Compound  Space group  Case  Method  Result  experiment
Pd3AuBi6Sb2  R-3  -  r2SCAN  lattice constant a 9.448 Å; unit-cell parameter c 12.01 Å  -
Sc5AlGaN7  R3m, #160  -  r2SCAN  lattice constant a 3.122 Å; unit-cell parameter c 53.32 Å; density 4.642 g/cc; mean nearest-neighbour (NN) spacing 2.194 Å; minimum first-shell distance around Al 2.124 Å; longest Al–X distance (X = first-shell neighbor) 2.124 Å  -
In2GaAsSb2  I-4m2  -  r2SCAN  lattice constant a 4.427 Å; unit-cell parameter c 18.86 Å; density 5.551 g/cc; mean nearest-neighbour (NN) spacing 2.672 Å  -
LaYRu4  F-43m  -  PBEsol  lattice constant a 7.535 Å; density 9.816 g/cc; mean nearest-neighbour (NN) spacing 2.813 Å  -
BaPtIrGe2  I-4m2, #119  -  r2SCAN  lattice constant a 4.099 Å; unit-cell parameter c 13.09 Å  -
Be4CoAl  F-43m, #216  Ni_Co center, 1 in 8  r2SCAN  lattice constant a 5.945 Å; average bond length at the dopant site (16 nearest neighbors) 2.506 Å; relative change in volume per atom 0.447 %  -
Hf2ZrTiO8  Pm  -  PBEsol  lattice constant a 6.329 Å; lattice parameter b 3.936 Å; unit-cell parameter c 9.433 Å; density 4.410 g/cc; mean nearest-neighbour (NN) spacing 1.931 Å; β (conventional cell) 90.00 degrees  -
La2Pt3As  Fmmm  Bi substituting for As, 1 in 6  r2SCAN  lattice constant a 8.076 Å; lattice parameter b 8.912 Å; unit-cell parameter c 15.44 Å; average bond length at the dopant site (3 nearest neighbors) 2.703 Å; relative change in volume per atom 1.590 %  -
K2O2  Cmce, #64  -  HSE06  lattice constant a 6.718 Å; lattice parameter b 6.969 Å; unit-cell parameter c 6.473 Å  a = 6.736, b = 7.001, c = 6.479 Å (diffraction, on the paper's own axes)
Y2Sc2Se3S  Pm  -2% biaxial strain in the (001) plane  r2SCAN  lattice constant a 6.541 Å; lattice parameter b 3.762 Å; unit-cell parameter c 7.188 Å; density 5.289 g/cc; mean nearest-neighbour (NN) spacing 2.665 Å; minimum first-shell distance around Y 2.738 Å  -
LiSrZnF6  P312, #149  +0.75% biaxial strain in the (0001) plane  r2SCAN  lattice constant a 5.172 Å; unit-cell parameter c 5.194 Å; density 3.781 g/cc; mean nearest-neighbour (NN) spacing 2.002 Å; minimum first-shell distance around Li 2.002 Å; longest Li–X distance (X = first-shell neighbor) 2.002 Å  -
Y3Sc2InN6  P4/mmm, #123  -  HSE06  lattice constant a 3.345 Å; unit-cell parameter c 14.17 Å; density 5.818 g/cc; mean nearest-neighbour (NN) spacing 2.325 Å  -